First-principles data

r²SCAN+rVV10 run on In11Se16 (space group P-4m2, no. 115) (remark: metallic, and in good metals electrons carry most of the heat) finished: B/G = 3.22, speed of longitudinal sound waves = 3.40 km s⁻¹, transverse sound velocity = 1.59 km s⁻¹, average sound velocity = 1.79 km s⁻¹, θ_Debye = 178 K, minimal lattice thermal conductivity (k_min) = 0.41 W/(m·K)
PET-OMat-S+D3(BJ) (machine-learned potential) run on GaS (space group R-3m, no. 166) finished: mean atomic volume = 21.5 Å³ per atom [experiment: GaS (P63/mmc): volume = 21.57 Å³/atom (diffraction)]